{"formula": "TiSnSb", "sg": "No. 70", "xc": "r²SCAN", "mean interband ε2 from 800 to 2500 nm": 38}
{"formula": "LaRh6Si3Sb", "sg": "No. 187", "xc": "r²SCAN", "nearest neighbours (Rh–Si) [Å]": 2.46, "nearest neighbours (Rh–Sb) [Å]": 2.57, "nearest neighbours (La–Rh) [Å]": 3.07}
{"formula": "La(OH)2Cl", "sg": "No. 62", "xc": "HSE", "calculated least direct gap [eV]": 6.33, "calculated band gap with spin-orbit coupling [eV]": 6.30}
{"formula": "Li2SnGeSe4", "sg": "No. 8", "xc": "r²SCAN", "remark": "doubtful", "hole mass (harmonic mean over directions) [m_e]": 0.495}
{"formula": "BaMnO4", "sg": "P212121", "xc": "r2SCAN+U", "energy above hull [meV/atom]": 69, "density [g/cm³]": 4.65, "experiment": "BaMnO4 (Pnma): density = 4.85 g/cm³"}
{"formula": "Sc2S3 (scandium(III) sulfide)", "sg": "No. 164", "xc": "r2SCAN+rVV10 shifted to the HSE06 gap", "calculated onset above band gap [eV]": 0.82, "onset of direct absorption at 10 per μm [eV]": 3.50, "direct absorption at 589 nm [per μm]": 0.00, "efficiency of an ideal solar cell 0.5 μm thick by direct absorption [%]": 1.5}
{"formula": "Ra3TeSe2", "sg": "P-3m1", "xc": "r2SCAN+rVV10", "energy above hull [meV/atom]": 10, "cohesive energy [eV/atom]": 4.31, "density [g/cm³]": 6.39, "formation energy with spin-orbit coupling [eV/atom]": -2.155}
{"formula": "Re3S4Br(011) surface", "sg": "No. 14", "case": "outermost layer Br, subsurface S", "xc": "r²SCAN", "surface energy [J/m²]": 0.23}
{"formula": "TlNbV2O8", "sg": "No. 62", "xc": "r²SCAN", "elastic constant (C44) [GPa]": 8.1, "elastic constant (C55) [GPa]": 25.4, "elastic constant (C66) [GPa]": 9.0}
{"formula": "La2AlSn", "sg": "No. 38", "xc": "r²SCAN", "electrons per atom (filled shells, Sn 5s)": 1.3, "band centre from the Fermi level (filled shells, Sn 5s) [eV]": -7.39, "electrons per atom (filled shells, Sn 5p)": 2.9, "band centre from the Fermi level (filled shells, Sn 5p) [eV]": -2.03}
{"formula": "K2NiF6 (potassium hexafluoronickelate(IV))", "sg": "No. 225", "xc": "r2SCAN+U", "rms displacement along one axis at 0 K (K) [Å]": 0.062, "rms displacement along one axis at 0 K (Ni) [Å]": 0.043, "rms displacement along one axis at 0 K (F) [Å]": 0.069}
{"formula": "HfCuAl", "sg": "No. 187", "xc": "r²SCAN", "volume [Å³ per atom]": 16.3}
{"formula": "NASICON-type RbSn2(PO4)3", "xc": "r²SCAN", "nearest neighbours (P–O) [Å]": 1.53, "nearest neighbours (Sn–O) [Å]": 2.02, "nearest neighbours (Rb–O) [Å]": 2.80}
{"formula": "Ga3In3P2Sb4", "sg": "No. 8", "xc": "PET-OMAD-S (machine-learned potential)", "lowest optical phonon at the zone centre (negative if imaginary) [cm⁻¹]": 37.52}
{"formula": "Ba2CrPuO6", "sg": "No. 225", "xc": "r2SCAN+U", "calculated least direct gap [eV]": 1.58, "calculated band gap with spin-orbit coupling [eV]": 1.37}
{"formula": "CaPt5B2", "sg": "No. 71", "xc": "r²SCAN", "states at the Fermi level [per eV per atom]": 0.29}
{"formula": "EuOBr (europium oxybromide)", "sg": "No. 129", "xc": "r2SCAN+rVV10", "mean Bader basin volume (Eu) [Å³]": 16.2, "mean Bader basin volume (O) [Å³]": 12.2, "mean Bader basin volume (Br) [Å³]": 33.0}
{"formula": "GaAl2N3", "sg": "No. 139", "case": "(001) biaxial strain, ε = -1.6%", "xc": "r²SCAN", "volume [Å³ per atom]": 8.5}
{"formula": "CaTe (calcium telluride)", "sg": "No. 194", "xc": "HSE", "complexity factor of the electrons in HSE06": 4, "electron mass in HSE06, in the lightest direction [mₑ]": 0.37, "electron mass in HSE06, in the heaviest direction [mₑ]": 0.68, "least vertical distance from the electrons' band to the next, near its edge, in HSE06 [eV]": 0.07, "assured complexity factor of the electrons in HSE06": 4, "assured density-of-states mass of the electrons in HSE06 [mₑ]": 1.11}
{"formula": "Cu68N32 glass", "xc": "r²SCAN", "remark": "a learned potential made the glass; this method failed its lab check", "total thermal conductivity at 300 K [W/(m K)]": 2.25, "electronic thermal conductivity at 300 K [W/(m K)]": 1.74, "vibrational thermal conductivity at 300 K [W/(m K)]": 0.51}
{"formula": "HfNi2Si2", "sg": "No. 139", "xc": "DFT-LDA", "formation energy [eV per atom]": -0.85}
{"formula": "TaIBr3", "sg": "No. 71", "xc": "r2SCAN+rVV10 shifted to the HSE06 gap", "calculated onset above band gap [eV]": 0.07, "onset of direct absorption at 10 per μm [eV]": 2.60, "direct absorption at 589 nm [per μm]": 0.36, "efficiency of an ideal solar cell 0.5 μm thick by direct absorption [%]": 18.1}
{"formula": "magnetite (iron(II,III) oxide)", "case": "pressure: 5 GPa", "xc": "CHGNet 0.3.0 (machine-learned potential)", "volume [Å³ per atom]": 10.7, "experiment": "Fe3O4 (Fd-3m) at ambient pressure: volume = 10.57 Å³/atom (diffraction)"}
{"formula": "Y3ScRh4", "sg": "P4/mmm", "xc": "r²SCAN", "formation energy [eV per atom]": -0.90}
{"formula": "ScTaFe2", "sg": "Fm-3m", "case": "(221) surface", "xc": "r²SCAN", "surface energy [J/m²]": 2.24}
{"formula": "In18Ge23S59 glass", "xc": "r2SCAN with HSE06's shift", "remark": "a learned potential made the glass", "refractive index at 1550 nm": 2.571}
{"formula": "Rb2CdZnAs2", "sg": "No. 187", "xc": "BEEF-vdW", "lowest optical phonon at the zone centre (negative if imaginary) [cm⁻¹]": 32.32}
{"formula": "Ga3AlO6", "sg": "R-3", "case": "O migration by the vacancy mechanism, charge: -2, path: the easiest", "xc": "r2SCAN on a learned potential's paths", "migration barrier [eV]": 1.34}
{"formula": "SrPdPtAl2", "sg": "No. 129", "xc": "r²SCAN", "colour CIELAB (L*)": 84, "colour CIELAB (a*)": 0.00, "colour CIELAB (b*)": 3, "colour CIELAB (C*)": 3}
{"formula": "GeSb2Se5", "sg": "No. 2", "xc": "r2SCAN+rVV10", "calculated least direct gap [eV]": 1.30}
{"formula": "LaSrO2Br", "sg": "I4mm", "xc": "r²SCAN", "bulk modulus [GPa]": 38}
{"formula": "Ge3SSeTe", "sg": "No. 8", "xc": "GGA-PBEsol", "lattice constant a [Å]": 7.079, "lattice constant b [Å]": 3.962, "lattice constant c [Å]": 9.626, "density [g/cm³]": 5.617, "mean distance to the nearest neighbour [Å]": 2.615, "β of the conventional cell [°]": 91.09}